First-principles data

HSE06 gives RbHg₂GaF₈ [No. 2] a calculated minimum direct band gap of 4.12 eV, a calculated band-gap energy (incl. SOC) of 4.03 eV and a calculated smallest same-k valence-to-conduction gap with SOC of 4.11 eV.
r2SCAN predicts that Ca₁₁Al₁₄O₃₂ [No. 5] has a calculated minimum direct band gap of 3.83 eV.
HSE06 gives HoNbO4 [C2/c] (remark: 4f levels left out) a calculated minimum direct band gap of 5.38 eV and a calculated band-gap energy (incl. SOC) of 5.21 eV. Experimentally, it has a band gap of 4.9 eV (monoclinic fergusonite, powder, 300 K, diffuse reflectance) and a band gap of 4.93 eV (monoclinic fergusonite, powder, UV-vis diffuse reflectance).
HSE06 gives Na₂HoYS₄ [No. 10] (remark: 4f levels left out) a calculated minimum direct band gap of 3.24 eV.
HSE06 gives NaLiInBr₃ [No. 11] a calculated minimum direct band gap of 3.78 eV and a calculated band-gap energy (incl. SOC) of 3.71 eV.
HSE06 gives Li3PaU3S8 [R-3m] a calculated minimum direct band gap of 0.19 eV.
HSE06 gives Sr3Fe2MoO9 [P-3m1] a calculated minimum direct band gap of 3.08 eV.
HSE06 gives anhydrous carnotite (KUVO₆) a calculated minimum direct band gap of 3.88 eV, a calculated band-gap energy (incl. SOC) of 3.61 eV and a calculated smallest same-k valence-to-conduction gap with SOC of 3.61 eV.
HSE06 gives thorium orthogermanate [No. 141] a calculated minimum direct band gap of 5.99 eV.
HSE06 gives SBr3Cl [Pmn21] a calculated minimum direct band gap of 3.22 eV and a calculated band-gap energy (incl. SOC) of 2.85 eV.
GW (G0W0 from r²SCAN) gives orpiment (As2S3) [P21/c] a calculated minimum direct band gap of 3.23 eV, a quasiparticle weight at the valence band maximum of 0.75, a renormalisation factor Z at the conduction-band minimum of 0.78, a calculated band-gap energy (incl. SOC) of 2.99 eV and a calculated smallest same-k valence-to-conduction gap with SOC of 3.22 eV. In experiments on it, the band gap is 2.5 eV (monoclinic). In experiments on As2S3 (phase not stated), the smallest direct gap is 2.9 eV (single crystal, 10 K, strong direct-transition edge, optical absorption).
HSE06 predicts that Ag₂P₂O₇ [No. 15] has a calculated minimum direct band gap of 2.08 eV.
HSE06 predicts that TlAg₂CrCl₈ [No. 10] has a calculated minimum direct band gap of 1.43 eV and a calculated band-gap energy (incl. SOC) of 1.44 eV.
HSE06 gives Ba₂AlSbSe₅ [No. 36] a calculated minimum direct band gap of 2.23 eV, a calculated band-gap energy (incl. SOC) of 1.83 eV and a calculated smallest same-k valence-to-conduction gap with SOC of 2.12 eV.
HSE06 gives Rb₃YF₇ [No. 8] a calculated minimum direct band gap of 3.14 eV.
HSE06 gives NaInSnO₄ [No. 26] a calculated minimum direct band gap of 3.39 eV, a calculated band-gap energy (incl. SOC) of 3.37 eV, a crystallographic density Dx of 6.19 g cm⁻³ and a signed distance to the hull of all other phases (positive above) of -3 meV per atom.
HSE06 gives AgCdF₄ [No. 140] a calculated minimum direct band gap of 3.12 eV.
HSE06+D3 gives Ba₃MgSb₂O₉ [No. 194] a calculated minimum direct band gap of 5.20 eV.
HSE06 gives DyErY₂N₄ [No. 10] (remark: 4f levels left out) a calculated minimum direct band gap of 1.00 eV.
HSE06 predicts that Eu₂ScMoO₆ [No. 14] has a calculated minimum direct band gap of 0.08 eV.
HSE06 predicts that BaCrO3 [C2221] has a calculated minimum direct band gap of 1.99 eV.
HSE06 predicts that gallium sesquitelluride [No. 44] has a calculated minimum direct band gap of 1.18 eV, a calculated band-gap energy (incl. SOC) of 0.93 eV and a calculated smallest same-k valence-to-conduction gap with SOC of 1.06 eV. Measurements on Ga2Te3 (F-43m) find a band gap of 1.1 eV (298 K).
HSE06 gives GaGePN₄ [No. 146] a calculated minimum direct band gap of 4.91 eV, a calculated band-gap energy (incl. SOC) of 4.83 eV, a crystallographic density Dx of 4.76 g cm⁻³ and a signed distance to the hull of all other phases (positive above) of -74 meV per atom.
G0W0 from r²SCAN predicts that CsGeB₃O₇ [No. 33] (using the r²SCAN-relaxed structure) has a calculated minimum direct band gap of 8.32 eV. Experiment gives CsGeB3O7 (Pna21) a band gap of 5.76 eV.